Calculated properties

Compound	Space group	System	Functional	Remark	Result	measured
In3P2As	C2	-	DFT-r2SCAN	-	cell parameter a 13.36 angstrom; unit-cell parameter b 5.970 angstrom; lattice constant c 8.451 angstrom	-
Ag2CuSbS4	I-42m, #121	substitutional As on the S site (AsS), 1 in 16	DFT-r2SCAN	-	cell parameter a 5.448 angstrom; lattice constant c 12.11 angstrom; average of the 4 shortest interatomic distances from the doping site 2.498 angstrom; relative change in mean atomic volume 0.358 %	-
rock-salt lanthanum nitride	-	at 9 GPa	DFT-r2SCAN	doubtful: the k-mesh, or the interpolation on it, may be too coarse	cell parameter a 5.195 angstrom; volumetric mass density 7.245 g/cm^3; mean nearest-neighbour (NN) spacing 2.597 angstrom; smallest first-neighbour distance of nitrogen 2.597 angstrom; largest N–ligand distance in the first coordination shell 2.597 angstrom; relative change in volume ΔV/V_0 -6.115 %	LaN (Fm-3m) at ambient pressure: density = 6.73 g/cm³; LaN (NaCl type, Fm-3m) at ambient pressure: a = 5.301 Å
half-Heusler LuPtBi	-	-	r2SCAN+D4	-	cell parameter a 6.602 angstrom	a = 6.58 Å (half-Heusler (MgAgAs type), single crystal, X-ray diffraction)
chalcopyrite CdSiAs2	I-42d	-	BEEF-vdW	-	cell parameter a 6.017 angstrom; lattice constant c 11.085 angstrom	a = 5.884, c = 10.882 Å (chalcopyrite, 298 K)
TlCr3Se5	P-1	-	DFT-PBEsol	-	cell parameter a 3.624 angstrom; unit-cell parameter b 10.08 angstrom; lattice constant c 11.21 angstrom	-
SrGaTaO5	C2/c	+1.5% uniaxial strain along [010]	DFT-HSE06	-	cell parameter a 6.927 angstrom; unit-cell parameter b 9.382 angstrom; lattice constant c 7.476 angstrom; volumetric mass density 6.282 g/cm^3; mean nearest-neighbour (NN) spacing 1.957 angstrom; smallest first-neighbour distance of gallium 1.846 angstrom	-
La3AuZn2	P4/mmm	-	DFT-r2SCAN	-	cell parameter a 3.774 angstrom; lattice constant c 11.18 angstrom; volumetric mass density 7.763 g/cm^3; mean nearest-neighbour (NN) spacing 3.240 angstrom; shortest interatomic distance 3.217 angstrom	-
spinel cobalt chromite	Fd-3m, #227	-	vdW-DF-cx	-	cell parameter a 8.253 angstrom	a = 8.332 Å (powder)
AlB2-type scandium diboride	-	-	vdW-DF2	-	cell parameter a 3.158 angstrom; lattice constant c 3.587 angstrom	a = 3.148 Å (AlB2 type, X-ray powder diffraction)
LiS8	P-1, #2	at 3 GPa	rVV10	-	cell parameter a 5.052 angstrom; unit-cell parameter b 6.304 angstrom; lattice constant c 6.189 angstrom; volumetric mass density 2.480 g/cm^3; mean nearest-neighbour (NN) spacing 1.980 angstrom; smallest first-neighbour distance of sulfur 1.914 angstrom	-
Mn4Fe2AlPb	I4/mmm	-	DFT-PBEsol	doubtful	cell parameter a 5.416 angstrom; lattice constant c 7.052 angstrom	-
VIr6Rh	P4/mmm, #123	substitutional Nb on the vanadium site (Nb_V), 1 in 4	DFT-r2SCAN	-	cell parameter a 3.832 angstrom; lattice constant c 7.677 angstrom; average of the 12 shortest interatomic distances from the doping site 2.726 angstrom; relative change in mean atomic volume 0.994 %	-
HfPtNiZn	I-4m2, #119	substitutional Zr on the Hf site (ZrHf), 1 in 8	DFT-r2SCAN	-	cell parameter a 3.989 angstrom; lattice constant c 7.477 angstrom; average of the 12 shortest interatomic distances from the doping site 2.773 angstrom; relative change in mean atomic volume 0.244 %	-
ilmenite-type sodium niobium oxide	R-3, #148	-	DFT-r2SCAN	-	cell parameter a 5.343 angstrom; lattice constant c 15.54 angstrom; volumetric mass density 4.251 g/cm^3; mean nearest-neighbour (NN) spacing 1.983 angstrom	a = 5.335, c = 15.611 Å (diffraction); NaNbO3 (orthorhombic, Pbcm): density = 4.55 g/cm³
ScPdCuSn	F-43m, #216	-	DFT-r2SCAN	-	cell parameter a 6.465 angstrom; volumetric mass density 8.203 g/cm^3; mean nearest-neighbour (NN) spacing 2.799 angstrom; shortest interatomic distance 2.799 angstrom	-
AlBP2	R3m, #160	+2% uniaxial strain along [0001]	DFT-r2SCAN	-	cell parameter a 3.513 angstrom; lattice constant c 18.18 angstrom; volumetric mass density 2.557 g/cm^3; mean nearest-neighbour (NN) spacing 2.096 angstrom; smallest first-neighbour distance of aluminum 2.269 angstrom; largest Al–ligand distance in the first coordination shell 2.410 angstrom	-
Mn6Co7	R-3m	-	DFT-PBEsol	doubtful: the run may have ended in a false, metastable or unconverged electronic or spin state	cell parameter a 4.554 angstrom; lattice constant c 24.25 angstrom; volumetric mass density 8.486 g/cm^3; mean nearest-neighbour (NN) spacing 2.310 angstrom; smallest first-neighbour distance of cobalt 2.241 angstrom; largest Co–ligand distance in the first coordination shell 2.730 angstrom	-
cubic Hf3N4	I-43d	-	r2SCAN0	-	cell parameter a 6.690 angstrom	a = 6.701 Å (diffraction)
KAgCl3	R-3c, #167	+1.6% biaxial strain in the (0001) plane	DFT-r2SCAN	-	cell parameter a 7.274 angstrom; lattice constant c 16.93 angstrom; volumetric mass density 3.252 g/cm^3; mean nearest-neighbour (NN) spacing 2.702 angstrom; smallest first-neighbour distance of silver 2.552 angstrom; largest Ag–ligand distance in the first coordination shell 2.552 angstrom	-
Cu3AsSe4	P-43m, #215	at 1.5 GPa	DFT-r2SCAN	-	cell parameter a 5.518 angstrom; volumetric mass density 5.746 g/cm^3; mean nearest-neighbour (NN) spacing 2.378 angstrom; smallest first-neighbour distance of selenium 2.365 angstrom; largest Se–ligand distance in the first coordination shell 2.467 angstrom; relative change in volume ΔV/V_0 -2.078 %	Cu3AsSe4 (sphalerite) at ambient pressure: density = 5.61 g/cm³ (experimental)
Rb2AgCrI6	P-3m1, #164	no spin	DFT-r2SCAN	-	cell parameter a 7.985 angstrom; lattice constant c 7.118 angstrom; volumetric mass density 4.615 g/cm^3; mean nearest-neighbour (NN) spacing 2.996 angstrom	-
NbMoS3Se	P1, #1	-	r2SCAN+D3(BJ)	-	cell parameter a 3.295 angstrom; unit-cell parameter b 5.704 angstrom; lattice constant c 6.387 angstrom	-
SrCd2Ge2	I4/mmm, #139	-	DFT-PBEsol	-	cell parameter a 4.459 angstrom; lattice constant c 11.69 angstrom; volumetric mass density 6.543 g/cm^3; mean nearest-neighbour (NN) spacing 2.801 angstrom	a = 4.56, c = 11.63 Å (ThCr2Si2 type, X-ray diffraction), density = 6.28 g/cm³ (ThCr2Si2 type, X-ray density, X-ray diffraction)